Simulation summary

Task: estimate the r2SCAN+rVV10 shifted to the HSE06 gap result for Na2Sn(OH)6 (R-3, No. 148).
Answer: E_onset (direct absorption, α = 1/μm) 5.62 eV, calculated absorption onset relative to the band gap 0.17 eV, E_onset (direct absorption, α = 10/μm) 6.40 eV, α_dir(589 nm) 0.00 per μm and ideal solar cell efficiency for a 0.5 μm thick absorber with direct absorption only 0.0 %

Task: estimate the r2SCAN+rVV10 with HSE06 band edges result for a Ni-for-Zn substitution in La3ZnGaSe7 (P63, No. 173) (growth conditions most conducive to defect formation).
Answer: formation energy at the VBM for charge state +2 1.06 eV, formation energy at the VBM for charge state 0 0.26 eV, formation energy at the VBM for charge state -1 0.84 eV, formation energy at the VBM for charge state -2 2.32 eV and formation energy at the VBM for charge state -3 4.88 eV

Task: estimate the r²SCAN result for TiV2O7 (Pa-3, No. 205).
Answer: pressure derivative of the highest mode frequency 8.5 cm-1/GPa, mode Grüneisen parameter γ of the highest optical phonon 0.55 and volumetric elastic modulus 68 GPa

Q: What does r²SCAN give for ScZrZn6 (Amm2, No. 38)?
A: The elastic constant C11 is 198 GPa, the elastic constant C12 is 59.0 GPa, the elastic constant C13 is 62.3 GPa, the elastic constant C22 is 128 GPa, the elastic constant C23 is 104 GPa and the elastic constant C33 is 127 GPa.

Task: estimate the r²SCAN result for a (11-20)-oriented MgScZrN3 surface (P3m1, No. 156).
Answer: surface energy γ 2.75 J m⁻²

Task: estimate the r²SCAN result for YRhH3 (Cmcm, No. 63).
Answer: ΔHf -0.70 eV/atom

Q: What does r2SCAN + spin-orbit coupling give for hole transport in SrNbO2N (Ima2, No. 46) (remark: The undoped crystal's own electrons and holes change the coefficient by 10 μV/K or more up to 10¹⁹ per cm³ at 900 K, and the second set's often at heavier doping and lower temperature too. Those values hang on the gap, and on giving electrons and holes the same relaxation time. r2SCAN usually makes a gap too narrow. HSE06 gives these bands a gap of 1.37 eV)?
A: The max. power factor/τ (T = 300 K) is 19 ×10¹⁰ W/(m K² s), the max. power factor/τ (T = 600 K) is 36 ×10¹⁰ W/(m K² s) and the max. power factor/τ (T = 900 K) is 51 ×10¹⁰ W/(m K² s).

Q: What does HSE give for AgHgPO4 (Pc, No. 7)?
A: The calculated lowest direct bandgap is 2.872 eV.

Q: What does r2SCAN, quasi-harmonic to first order give for Pd2Tl (Pnma, No. 62)?
A: The r²SCAN orientation-averaged coefficient of linear thermal expansion at 300 K is 16.93 10⁻⁶/K, the r2SCAN average linear TEC in the range 300–1000 K is 17.2 10⁻⁶/K, the average Grüneisen parameter at 300 K (r2SCAN) is 2.71 and the (∂P/∂T)_V at 300 K (r2SCAN) is 6.36 MPa/K.

Task: estimate the GGA-PBEsol result for Ti2ZnPb (P4/mmm, No. 123).
Answer: elastic stiffness constant C13 88.78 GPa, elastic stiffness constant C33 164.0 GPa, elastic stiffness constant C44 91.39 GPa, Poisson's ratio (Voigt–Reuss–Hill average) 0.268, polycrystalline longitudinal sound velocity 4.655 km/s and vt (polycrystal) 2.620 km/s

Q: What does r²SCAN give for Ag6VF12 (R-3, No. 148)?
A: The elastic constant C15 is -0.8 GPa.

Task: estimate the r2SCAN+rVV10 result for C16H16BClFeO3 (P-1, No. 2).
Answer: hull distance 223 meV atom⁻¹, crystal binding energy relative to isolated atoms 5.02 eV/atom and D_calc 1.55 g/cm^3

Q: What does GGA-PBEsol give for Cu3In (Fm-3m, No. 225)?
A: The cell volume per atom is 13.7 Å³ per atom.

Experiment gives C5H10N10O2 (P-1) a volume of 10.41 Å³/atom (100 K, diffraction).
Q: What does r2SCAN+rVV10 give for C5H10N10O2 (P-1, No. 2)?
A: The cell volume per atom is 9.9 Å³ per atom.

Task: estimate the HSE result for Al migration by the interstitial mechanism in Ga2O3 (C2/m) (β-phase, charge +3).
Answer: migration barrier along [0 0 1] 0.82 eV

Q: What does r2SCAN+U give for SrFeO2Br (C2/m)?
A: The maximum integrated spin magnetization within an atomic sphere is 3.82 μB.

Task: estimate the r²SCAN result for Zr2WGe2 (P4/mbm, No. 127).
Answer: cell volume per atom 17.8 Å³ per atom

Task: estimate the r²SCAN result for Nb5Sb4 (I4/m).
Answer: elastic constant C11 139 GPa, elastic constant C12 107 GPa, elastic constant C13 59.9 GPa, elastic constant C33 172 GPa, elastic constant C44 78.6 GPa and elastic constant C66 69.1 GPa

Task: estimate the r²SCAN result for Ni3Cu4Si6 (P-4m2, No. 115) (spin-unpolarized).
Answer: ΔHf -0.07 eV/atom

Task: estimate the HSE result for a complex of a Si-for-Ga substitution and a Fe-for-Ga substitution in hexagonal GaN.
Answer: spin magnetic moment in the +1 charge state 5 μB and spin magnetic moment in the 0 charge state 4 μB

Task: estimate the r²SCAN result for Ca2Au6Ge (P-3m1, No. 164).
Answer: zz component of the Ca electric-field-gradient tensor in its principal axis system -0.88 ×10²¹ V/m², asymmetry parameter of the electric field gradient at Ca 0.00, Ca NQCC (absolute value) 0.870 MHz, highest NQR transition frequency for Ca 0.186 MHz and asymmetry parameter of the electric field gradient at Ge 0.00

Task: estimate the r2SCAN+rVV10 with HSE06 band edges result for Se on Zn's site in Zn2TeSe (R3m) (site 3a at 0 0 0).
Answer: ε(2+/1+) − Ev 0.06 eV, Ec − ε(2+/1+) 1.49 eV, ε(1+/0) − Ev 0.28 eV, Ec − ε(1+/0) 1.27 eV, ε(0/2−) − Ev 1.02 eV and Ec − ε(0/2−) 0.52 eV

Task: estimate the r²SCAN result for BeGa2SnAs4 (I-42m, No. 121).
Answer: D_calc 5.23 g/cm^3, energy above the lowest-energy combination of other phases -2 meV atom⁻¹ and crystal binding energy relative to isolated atoms 3.37 eV/atom

Q: What does r2SCAN with HSE06 band edges give for a S vacancy in Cu2ZnSiSe2S2 (C2, No. 5) (growth conditions most conducive to defect formation) (remark: further charges may be stable)?
A: The defect formation energy with EF halfway between the VBM and CBM is 1.92 eV.

Task: estimate the r2SCAN+rVV10 result for P63mc MoN(10-10) on Fm-3m HoAs(100).
Answer: work of separation W_sep 1.73 J m⁻² and shortest film–substrate distance 2.30 Å

Q: What does r2SCAN+D3(BJ)-ATM give for a two-dimensional crystal of InSbS3 (C2/m, No. 12) (2L)?
A: The cleavage energy is 0.23 J m⁻².

Q: What does r²SCAN give for V2WIr5 (Pbam, No. 55)?
A: The worst-axis resistivity scaling figure of merit ρ0 × λ is 20.3 ×10⁻¹⁶ Ω m².

Q: What does r2SCAN+rVV10 give for CeNBr (P4/nmm, No. 129)?
A: The mh (∥ ab) is 1.4 m_0 and the hole eff. mass (c direction) is 11 m_0.

Task: estimate the HSE result for a Cl-for-O substitution in YB3O6 (Ibam, No. 72) (8j site at (0.07, 0.16, 0)).
Answer: ε(1+/1−) − Ev 4.84 eV and Ec − ε(1+/1−) 2.09 eV

Q: What does r²SCAN give for Bi2Mn2O7 (Fd-3m)?
A: The cell volume per atom is 11.8 Å³ per atom.

Task: estimate the r2SCAN+rVV10 result for Fm-3m ErAs(100) on C2/c Pd5B2(100).
Answer: work of separation W_sep 2.03 J m⁻², shortest film–substrate distance 2.40 Å and contact potential difference Φ(ErAs) − Φ(Pd5B2) -0.41 eV

Task: estimate the r2SCAN and r2SCAN+rVV10 result for KAs4O6I (P6/mmm, No. 191).
Answer: largest ωLO among the polar modes 699 1/cm